compound	volume of the unit cell (lab-measured) [Å³]
NaMgF3 (Pnma, 20 atoms per cell, 75 K, diffraction)	223.1